DFT results

[r2SCAN+rVV10] CeSiO4 (I41/amd): theoretical density = 5.10 g/cm3, energy above the convex hull of competing phases = 22 meV/atom, cohesive energy = 6.82 eV atom⁻¹
[r2SCAN+rVV10] Ca3Au2Zn2P4 (P-3m1): theoretical density = 5.82 g/cm3, energy above the convex hull of competing phases = 22 meV/atom, cohesive energy = 3.80 eV atom⁻¹, DOS at the Fermi level = 0.07 per eV per atom
[GGA-PBE] antifluorite Na₂O: average volume per atom = 14.6 Å³ per atom [measured: volume = 14.25 Å³/atom (diffraction)]
[r²SCAN] Ti₃VC₄ (Pm3̄m, #221): calculated bandgap energy = 0.00 eV
[r²SCAN] SrMg4Sb (Cmcm): line resistivity at 8 nm linewidth and 300 K (square cross-section, r2SCAN) = 23.9 micro-ohm cm
[GGA-PBEsol] GaYN₂ (P4̄m2, #115): Debye characteristic temperature from elastic data = 340.7 K
[optB86b-vdW] C15 CaIr2 (Fd-3m): mean density of states in a window of roughly ±0.2 eV centred on E_F = 0.977 states/eV per atom
[LAK] Cs4I3Cl (Im-3m) (remark: doubtful: it includes the strain energy of another functional's geometry): mixing energy relative to CsCl and CsI in the Pm3̄m structure = 37.25 meV/atom
[LDA] NaTiSe2 (R-3m): net magnetic moment μ = 0.00 μB per atom
[PBEsol+SOC] PtGe (P6₃/mmc, #194): mean density of states in a window of roughly ±0.2 eV centred on E_F = 0.441 states/eV per atom, average electron speed at the Fermi level = 7.543 10⁵ m/s
[r²SCAN] LuRu (Pm3̄m, #221): formation energy per atom = -0.42 eV atom⁻¹
[r²SCAN] Sr₂CuTaO₆ (C2/m, #12): net magnetic moment μ = 0.00 μB per atom
[r²SCAN] B₃AsSe₃S₃ (Pa3̄, #205): theoretical density = 2.67 g/cm3, energy above the convex hull of competing phases = -18 meV/atom, cohesive energy = 4.14 eV atom⁻¹
[r²SCAN] KYSiS4 (P21): r2SCAN electronic dielectric constant = 4.30
[optB88-vdW] Cu₃TaS₄ (I4̄2m, #121) (remark: doubtful): harmonic average of the effective mass of holes over crystal directions = 2.000 m₀
[r²SCAN] Na₂AuH₃ (I4̄m2, #119): calculated smallest valence-to-conduction band separation at the same k-point = 1.65 eV
[GGA-PBE] In (I4/mmm, #139): average volume per atom = 27.5 Å³ per atom [measured: volume = 26.14 Å³/atom (diffraction)]
[GGA-PBE] NaLuSe₂ (R3̄m, #166): lowest q = 0 optical phonon frequency ν_opt (minus sign if imaginary) = 101.9 cm^-1
[r2SCAN+rVV10] MgBeC (P4/nmm, #129): theoretical density = 2.78 g/cm3, energy above the convex hull of competing phases = 176 meV/atom, cohesive energy = 4.44 eV atom⁻¹
[r2SCAN+D4] LuBiS₂I₂ (Pmmn, #59): electron density-of-states effective mass = 2.57 m₀, minimum CB to CB+1 separation ΔE_min around the CBM = 0.00 eV, smallest principal value of the conduction-band effective mass tensor = 0.11 m₀, interband spacing to the next-higher band at the electron band edge = 0.00 eV, hole DOS mass = 2.53 m₀, minimum splitting between the top two valence bands near the VBM = 0.00 eV
[GGA-PBEsol] beta-AgI, pressurized to 1 GPa: lowest q = 0 optical phonon frequency ν_opt (minus sign if imaginary) = 15.09 cm^-1
[r²SCAN] NiSi₄ (R3̄m, #166): average volume per atom = 16.3 Å³ per atom
[GGA-PBEsol] corundum-type In₂O₃ (R3̄c, #167) (remark: doubtful): ε(0) = 12.8
[GGA-PBE] MnS₂ (Pnnm, #58): formation energy per atom = -0.54 eV atom⁻¹ [measured: MnS2 (hauserite, Pa-3): formation enthalpy = -223.8 kJ/mol (298.15 K)]